DFT results

Compound & Symmetry & Method & Remark & Result & experiment \\
\hline
Nb3Mo18Tc4S47 & P3 & DFT-HSE06 & - & calculated bandgap 0.9 eV & - \\
HgI & I4/mmm & rev-vdW-DF2 & without LO-TO splitting & highest optical phonon frequency at Γ 172 cm^-1 & highest zone-centre phonon 194 cm⁻¹ (Raman and infrared spectroscopy) \\